K3Ag3As2 (R-3m) was studied in r²SCAN+rVV10, where its frequency of the highest phonon mode equals 252 cm-1, its highest zone-center longitudinal optical phonon frequency equals 252 cm-1, its mean phonon frequency equals 112 cm-1, its Debye temperature ΘD based on the mean phonon frequency ⟨ω⟩ equals 214 K, its widest phononic band gap equals 0 cm-1 and its vibrational energy at 0 K equals 20.7 meV atom⁻¹.

YRu2Si2 (I4/mmm) was studied in r²SCAN, where its frequency of the highest phonon mode equals 400 cm-1, its mean phonon frequency equals 242 cm-1, its Debye temperature ΘD based on the mean phonon frequency ⟨ω⟩ equals 463 K, its widest phononic band gap equals 93 cm-1, its vibrational energy at 0 K equals 44.9 meV atom⁻¹ and its specific heat capacity at constant volume cV (T = 298 K) equals 0.315 J/g·K.

Within r²SCAN, alpha-cristobalite GeO2 is found to have a frequency of the highest phonon mode of 963 cm-1, a highest zone-center longitudinal optical phonon frequency of 963 cm-1, a mean phonon frequency of 428 cm-1, a Debye temperature ΘD based on the mean phonon frequency ⟨ω⟩ of 820 K, a widest phononic band gap of 231 cm-1 and a vibrational energy at 0 K of 79.5 meV atom⁻¹. Experimentally, GeO2 (tetragonal, P42/mnm) has a Debye temperature of 870 K.

Ba2MnTiO6 (R-3m) was studied in r²SCAN+U, where its frequency of the highest phonon mode equals 735 cm-1, its mean phonon frequency equals 327 cm-1, its Debye temperature ΘD based on the mean phonon frequency ⟨ω⟩ equals 628 K, its widest phononic band gap equals 0 cm-1, its vibrational energy at 0 K equals 60.9 meV atom⁻¹ and its specific heat capacity at constant volume cV (T = 298 K) equals 0.418 J/g·K.

K3U2ZrO9 (P3m1) was studied in r²SCAN+U, where its frequency of the highest phonon mode equals 836 cm-1, its highest zone-center longitudinal optical phonon frequency equals 826 cm-1, its mean phonon frequency equals 262 cm-1, its Debye temperature ΘD based on the mean phonon frequency ⟨ω⟩ equals 503 K, its widest phononic band gap equals 223 cm-1 and its vibrational energy at 0 K equals 48.8 meV atom⁻¹.

BaPtGe3 (I4mm) was studied in r²SCAN, where its frequency of the highest phonon mode equals 225 cm-1, its mean phonon frequency equals 128 cm-1, its Debye temperature ΘD based on the mean phonon frequency ⟨ω⟩ equals 245 K, its widest phononic band gap equals 0 cm-1, its vibrational energy at 0 K equals 23.7 meV atom⁻¹ and its specific heat capacity at constant volume cV (T = 298 K) equals 0.219 J/g·K.

Within r²SCAN, Sb2(PO4)3 (R-3) (remark: may be too low, without LO-TO splitting) is found to have a frequency of the highest phonon mode of 1206 cm-1.

ordered AlAs0.5P0.5 (I-42d) was studied in r²SCAN, where its frequency of the highest phonon mode equals 468 cm-1, its highest zone-center longitudinal optical phonon frequency equals 468 cm-1, its mean phonon frequency equals 274 cm-1, its Debye temperature ΘD based on the mean phonon frequency ⟨ω⟩ equals 525 K, its widest phononic band gap equals 47 cm-1 and its vibrational energy at 0 K equals 50.9 meV atom⁻¹.

Within r²SCAN, La3FeAlS7 (P63) is found to have a frequency of the highest phonon mode of 492 cm-1, a highest zone-center longitudinal optical phonon frequency of 490 cm-1, a mean phonon frequency of 197 cm-1, a Debye temperature ΘD based on the mean phonon frequency ⟨ω⟩ of 378 K, a widest phononic band gap of 66 cm-1 and a vibrational energy at 0 K of 36.7 meV atom⁻¹.

Na2CrCl4 (P21/c) was studied in r²SCAN+U, where its frequency of the highest phonon mode equals 333 cm-1, its highest zone-center longitudinal optical phonon frequency equals 333 cm-1, its mean phonon frequency equals 155 cm-1, its Debye temperature ΘD based on the mean phonon frequency ⟨ω⟩ equals 297 K, its widest phononic band gap equals 18 cm-1 and its vibrational energy at 0 K equals 28.8 meV atom⁻¹.

Within r²SCAN+U, Co(VO)2(PO4)2·4H2O (P-1) is found to have a frequency of the highest phonon mode of 3607 cm-1, a highest zone-center longitudinal optical phonon frequency of 3607 cm-1, a mean phonon frequency of 833 cm-1, a Debye temperature ΘD based on the mean phonon frequency ⟨ω⟩ of 1597 K, a widest phononic band gap of 1821 cm-1 and a vibrational energy at 0 K of 154.8 meV atom⁻¹.

RbSmSe2 (R-3m) was studied in r²SCAN+rVV10, where its frequency of the highest phonon mode equals 200 cm-1, its highest zone-center longitudinal optical phonon frequency equals 200 cm-1, its mean phonon frequency equals 111 cm-1, its Debye temperature ΘD based on the mean phonon frequency ⟨ω⟩ equals 213 K, its widest phononic band gap equals 0 cm-1 and its vibrational energy at 0 K equals 20.7 meV atom⁻¹.

Heusler Pd2HfAl (Fm-3m) was studied in r²SCAN, where its frequency of the highest phonon mode equals 266 cm-1, its mean phonon frequency equals 134 cm-1, its Debye temperature ΘD based on the mean phonon frequency ⟨ω⟩ equals 257 K, its widest phononic band gap equals 82 cm-1, its vibrational energy at 0 K equals 24.9 meV atom⁻¹ and its specific heat capacity at constant volume cV (T = 298 K) equals 0.228 J/g·K. Experiment gives it a Debye temperature of 177 K (cubic Heusler, calorimetric, heat capacity).

Within r²SCAN, ordered ZnSe0.5S0.5 (P3m1) is found to have a frequency of the highest phonon mode of 334 cm-1, a highest zone-center longitudinal optical phonon frequency of 334 cm-1, a mean phonon frequency of 182 cm-1, a Debye temperature ΘD based on the mean phonon frequency ⟨ω⟩ of 349 K, a widest phononic band gap of 15 cm-1 and a vibrational energy at 0 K of 33.8 meV atom⁻¹.

Na2Ga2GeS6 (Fdd2) was studied in r²SCAN, where its frequency of the highest phonon mode equals 418 cm-1 and its highest zone-center longitudinal optical phonon frequency equals 417 cm-1.

Within r²SCAN+U, rutile NiF2 (P42/mnm) is found to have a frequency of the highest phonon mode of 550 cm-1, a highest zone-center longitudinal optical phonon frequency of 550 cm-1, a mean phonon frequency of 292 cm-1, a Debye temperature ΘD based on the mean phonon frequency ⟨ω⟩ of 561 K, a widest phononic band gap of 0 cm-1 and a vibrational energy at 0 K of 54.4 meV atom⁻¹. Measurements on it find a Debye temperature of 461.9 K (rutile, 300 K, from elastic constants, from Hill average sound velocities at room temperature, ultrasonic pulse).

Within r²SCAN, ordered In0.75Al0.25P (P-43m) is found to have a frequency of the highest phonon mode of 424 cm-1, a highest zone-center longitudinal optical phonon frequency of 418 cm-1, a mean phonon frequency of 230 cm-1, a Debye temperature ΘD based on the mean phonon frequency ⟨ω⟩ of 441 K, a widest phononic band gap of 66 cm-1 and a vibrational energy at 0 K of 42.8 meV atom⁻¹.

CuMg6ZnO8 (P4/mmm) was studied in r²SCAN (remark: has imaginary modes; may be too low, without LO-TO splitting), where its frequency of the highest phonon mode equals 638 cm-1.

Within r²SCAN, HfP2S6 (P42/m) is found to have a frequency of the highest phonon mode of 634 cm-1, a mean phonon frequency of 270 cm-1, a Debye temperature ΘD based on the mean phonon frequency ⟨ω⟩ of 518 K, a widest phononic band gap of 73 cm-1, a vibrational energy at 0 K of 50.2 meV atom⁻¹ and a specific heat capacity at constant volume cV (T = 298 K) of 0.436 J/g·K.

Within r²SCAN, NiCu3 (Cmmm) is found to have a frequency of the highest phonon mode of 279 cm-1, a mean phonon frequency of 186 cm-1, a Debye temperature ΘD based on the mean phonon frequency ⟨ω⟩ of 357 K, a widest phononic band gap of 0 cm-1, a vibrational energy at 0 K of 34.6 meV atom⁻¹ and a specific heat capacity at constant volume cV (T = 298 K) of 0.373 J/g·K.

Within r²SCAN+rVV10, Sr2ZnBiN (P21/m) is found to have a frequency of the highest phonon mode of 655 cm-1, a highest zone-center longitudinal optical phonon frequency of 655 cm-1, a mean phonon frequency of 166 cm-1, a Debye temperature ΘD based on the mean phonon frequency ⟨ω⟩ of 318 K, a widest phononic band gap of 269 cm-1 and a vibrational energy at 0 K of 30.9 meV atom⁻¹.

TlBa2(OH)7 (C2/c) was studied in r²SCAN, where its frequency of the highest phonon mode equals 3779 cm-1, its highest zone-center longitudinal optical phonon frequency equals 3779 cm-1, its mean phonon frequency equals 820 cm-1, its Debye temperature ΘD based on the mean phonon frequency ⟨ω⟩ equals 1573 K, its widest phononic band gap equals 2113 cm-1 and its vibrational energy at 0 K equals 152.5 meV atom⁻¹.

Within r²SCAN+rVV10, C10H8O6Zn (C2/c) is found to have a frequency of the highest phonon mode of 3210 cm-1, a mean phonon frequency of 1021 cm-1, a Debye temperature ΘD based on the mean phonon frequency ⟨ω⟩ of 1959 K, a widest phononic band gap of 1351 cm-1, a vibrational energy at 0 K of 189.9 meV atom⁻¹ and a specific heat capacity at constant volume cV (T = 298 K) of 0.898 J/g·K.

Within r²SCAN, B20 FeGe is found to have a frequency of the highest phonon mode of 287 cm-1, a mean phonon frequency of 180 cm-1, a Debye temperature ΘD based on the mean phonon frequency ⟨ω⟩ of 346 K, a widest phononic band gap of 0 cm-1, a vibrational energy at 0 K of 33.5 meV atom⁻¹ and a specific heat capacity at constant volume cV (T = 298 K) of 0.363 J/g·K. As measured, it has a Debye temperature of 390 K (cubic B20, single crystal, calorimetric, low-temperature specific heat).